[measured] NdRuSn3 (LaRuSn3 type, Pm-3n, Z = 8): unit cell volume = 909 Å³
[measured] Y4TiSi2O9F6 (Cmcm, Z = 4, diffraction): unit cell volume = 1119 Å³
[measured] Ge2Sb2Te5 (stable trigonal, P-3m1, Z = 1, electron diffraction): unit cell volume = 262.8 Å³
[measured] Rb3AgO2 (P212121, Z = 16, diffraction): unit cell volume = 2356 Å³